{"formula": "HfBaF6", "sg": "#67", "xc": "GW (G0W0 from r2SCAN)", "calculated band-gap energy [eV]": 11.6}
{"formula": "PbBaO2", "sg": "#14", "xc": "HSE06", "calculated band-gap energy [eV]": 2.9}
{"formula": "Nb4GaTe8", "sg": "#160", "xc": "HSE06", "calculated band-gap energy [eV]": 0.7}
{"formula": "Ba2BiTaO6", "sg": "R-3", "case": "+2% biaxial strain in the (10-10) plane", "xc": "HISS", "remark": "doubtful: the cells may differ in a second way, such as a distortion that only some of them made, so their differences needn't come from the stated change", "calculated band-gap energy [eV]": 4.0, "lab value": "Ba2BiTaO6 (R-3): band gap 3.2 eV (film, 40 nm, optical absorption)"}
{"formula": "Ag4BaS3", "sg": "#63", "xc": "HSE06", "calculated band-gap energy [eV]": 1.1}
{"formula": "ZrPtSi", "sg": "P-62m", "xc": "HSE06", "calculated band-gap energy [eV]": 0.0}
{"formula": "μ-Co7Nb6", "sg": "#166", "xc": "vdW-DF2", "calculated band-gap energy [eV]": 0.0}
{"formula": "AlAgSe2", "sg": "#43", "xc": "DD-RSH-CAM", "calculated band-gap energy [eV]": 2.7, "lab value": "AlAgSe2 (I-42d): band gap 2.55 eV"}
{"formula": "Cd2Be2STe3", "sg": "#25", "xc": "HSE06", "calculated band-gap energy [eV]": 1.9}
{"formula": "tetragonal WSrO4", "xc": "PBE+D3", "calculated band-gap energy [eV]": 4.4}
{"formula": "VBaO3Cl", "sg": "#62", "xc": "HSE06", "calculated band-gap energy [eV]": 3.6}
{"formula": "GaCdSbS", "sg": "#160", "xc": "r2SCANh", "calculated band-gap energy [eV]": 1.0}
{"formula": "TiSnP2O8", "sg": "#11", "xc": "HSE06", "calculated band-gap energy [eV]": 3.1}
{"formula": "CoRuZrSc", "sg": "#216", "xc": "HSE06", "calculated band-gap energy [eV]": 0.0}
{"formula": "(100) MgBa5 surface", "sg": "#12", "case": "20.5-Å-thick slab", "xc": "HSE06", "calculated band-gap energy [eV]": 0.0}
{"formula": "Ca2BaSeO6", "sg": "#148", "case": "(0001) in-plane biaxial strain of -2%", "xc": "HSE06", "calculated band-gap energy [eV]": 4.8}
{"formula": "layered perovskite Sr2RuO4", "sg": "I4/mmm", "xc": "HSEsol", "calculated band-gap energy [eV]": 1.4}
{"formula": "V2Ba3O8", "sg": "#166", "xc": "r2SCANh", "calculated band-gap energy [eV]": 5.2, "lab value": "band gap 3.8 eV (powder, diffuse reflectance)"}
{"formula": "InGaB2As4", "sg": "P1", "case": "+1.5% biaxial strain in the (001) plane, other dimensions held", "xc": "GW (G0W0 from HSE06)", "calculated band-gap energy [eV]": 0.7}
{"formula": "AgCs2I3", "sg": "#62", "xc": "HSE06", "calculated band-gap energy [eV]": 3.8}
{"formula": "La3CuGeSe7", "sg": "P63", "xc": "LDA", "calculated band-gap energy [eV]": 1.1, "lab value": "band gap 2.0 eV (hexagonal, approximate value)"}
{"formula": "HTeSe2", "sg": "#12", "xc": "HSE06", "calculated band-gap energy [eV]": 0.0}
{"formula": "CoPSe", "sg": "#61", "xc": "HSE06", "calculated band-gap energy [eV]": 1.5}
{"formula": "Al2Ga3InP6", "sg": "#8", "xc": "HISS+SOC", "calculated band-gap energy [eV]": 2.4}
{"formula": "Hf2NiGe2", "sg": "C2/m", "case": "(001) surface, 8.5 Å film", "xc": "LDA", "calculated band-gap energy [eV]": 0.0}
{"formula": "BiCa3P", "sg": "#221", "xc": "HSE06", "calculated band-gap energy [eV]": 0.6}
{"formula": "SnO", "sg": "Pca21", "xc": "r2SCAN+rVV10", "calculated band-gap energy [eV]": 1.9, "lab value": "SnO (P4/nmm): band gap 0.7 eV"}
{"formula": "NbWS4", "sg": "#187", "xc": "rev-vdW-DF2", "calculated band-gap energy [eV]": 0.0}
{"formula": "Nb2PtS4Se2", "sg": "#12", "case": "(010) in-plane biaxial strain of +1.2%", "xc": "HSE06+D3(BJ)", "calculated band-gap energy [eV]": 0.0}
{"formula": "In4TiHf5", "sg": "#123", "xc": "r²SCAN", "calculated band-gap energy [eV]": 0.0}
{"formula": "TiCl4·5H2O", "sg": "C2/c", "xc": "HSE06", "calculated band-gap energy [eV]": 3.8}
{"formula": "IrNaRb2O6", "sg": "#225", "xc": "HSE06", "calculated band-gap energy [eV]": 1.3}